## SrUMoO₆ in C2/c
HSE06 results
largest sphere-integrated Mo moment magnitude: 0.97 Bohr magnetons
largest sphere-integrated U moment magnitude: 0.11 Bohr magnetons

## pyrochlore Lu₂V₂O₇ in Fd-3m
HSE06 results
largest sphere-integrated V moment magnitude: 0.82 Bohr magnetons
experiment: ordered moment = 0.97 μB (powder, for V, 5 K, SQUID saturation moment per V)

## CoO(SO₄) in C2/c
HSE06 results
largest sphere-integrated Co moment magnitude: 2.32 Bohr magnetons

## TlZnCrCl6 in P312
HSE06 results
largest sphere-integrated Cr moment magnitude: 2.77 Bohr magnetons